First-principles data

1. 1L GaSe contacted by Al(111): r2SCAN+rVV10 rigid work of separation 0.310 J/m^2, interfacial spacing 3.395 Å, WF of the contact 4.066 eV
2. Rb4HfO4 (P-1, No. 2): r2SCAN meta-GGA hydrostatic pressure coefficient of the energy gap 112 meV/GPa, theoretical volumetric deformation potential of the energy gap -3.72 eV, theoretical derivative of the smallest direct gap with respect to ln V -4.01 eV, incompressibility K 33.3 GPa
3. Sc2Mg3Zr2 (Cmmm): r2SCAN meta-GGA Bader partial charge averaged over Sc sites 0.99 e, Bader partial charge averaged over Mg sites -0.23 e, Bader partial charge averaged over Zr sites -0.65 e
4. Er2Mg2Ru(103) surface (I4/mmm, No. 139), terminated by half a plane of Ru over Er: r2SCAN meta-GGA work function 3.46 eV
5. SrYScTe4 (P2/m, No. 10): r2SCAN+rVV10 stiffness matrix element C44 22.3 GPa, stiffness matrix element C55 26.8 GPa, stiffness matrix element C66 27.8 GPa, stiffness matrix element C15 -11.6 GPa, stiffness matrix element C25 8.5 GPa, stiffness matrix element C35 -1.4 GPa
6. VZn5 (P2/m, No. 10), using the ZrZn5 cell parameters: DFT (PBEsol) (remark: without LO-TO splitting) highest Γ-point phonon frequency 207 cm^-1
7. Ca2Ag6P5 (I4/mmm, No. 139): r2SCAN meta-GGA wavelength of the dip in R(λ) 670 nm, reflectivity at the dip 33 %
8. CsPrHgSe3 (Cmcm, No. 63): r2SCAN+rVV10 cell volume per atom 32.5 Å3/atom; vs measured: volume 31.99 Å³/atom (153 K, diffraction)